| Formula | Space group | Method | Result | experiment |
|---|---|---|---|---|
| Pt5MgAs | #123 | r2SCAN meta-GGA | mean linear thermal expansivity at 1000 K 10.4 ppm/K; mean linear thermal expansivity at 1300 K 10.4 ppm/K | - |
| cubic TiC | - | r2SCAN meta-GGA | mean linear thermal expansivity at 1000 K 8.1 ppm/K; mean linear thermal expansivity at 1300 K 8.2 ppm/K | - |
| Cu2MgSiS4 | Pmn21 | r2SCAN meta-GGA | mean linear thermal expansivity at 200 K 8.1 ppm/K; mean linear thermal expansivity at 300 K 9.6 ppm/K; mean linear thermal expansivity at 400 K 10.2 ppm/K; mean linear thermal expansivity at 500 K 10.6 ppm/K; mean linear thermal expansivity at 700 K 10.9 ppm/K; mean linear thermal expansivity at 1000 K 11.0 ppm/K | - |
| AsPO5 | #19 | r2SCAN meta-GGA | mean linear thermal expansivity at 100 K 1.7 ppm/K; mean linear thermal expansivity at 200 K 3.8 ppm/K; mean linear thermal expansivity at 300 K 5.3 ppm/K; mean linear thermal expansivity at 400 K 6.2 ppm/K; mean linear thermal expansivity at 500 K 6.8 ppm/K; mean linear thermal expansivity at 700 K 7.5 ppm/K | - |
| T′-phase CuLa2O4 | - | r2SCAN meta-GGA | mean linear thermal expansivity at 100 K 5.7 ppm/K; mean linear thermal expansivity at 200 K 9.8 ppm/K; mean linear thermal expansivity at 300 K 11.3 ppm/K; mean linear thermal expansivity at 400 K 12.0 ppm/K; mean linear thermal expansivity at 500 K 12.3 ppm/K; mean linear thermal expansivity at 700 K 12.6 ppm/K | CuLa2O4 (Cmce): linear thermal expansion coefficient 13.8 10⁻⁶/K (293 to 1273 K, mean value) |
| body-centered cubic W | - | r2SCAN meta-GGA | mean linear thermal expansivity at 100 K 2.8 ppm/K; mean linear thermal expansivity at 200 K 3.9 ppm/K; mean linear thermal expansivity at 300 K 4.2 ppm/K; mean linear thermal expansivity at 400 K 4.3 ppm/K; mean linear thermal expansivity at 500 K 4.4 ppm/K; mean linear thermal expansivity at 700 K 4.4 ppm/K | linear thermal expansion coefficient 4.5 10⁻⁶/K (298 K, CRC Handbook value) |
| MnCoY2O6 | #14 | r2SCAN+U | mean linear thermal expansivity at 1000 K 9.9 ppm/K; mean linear thermal expansivity at 1300 K 10.0 ppm/K | - |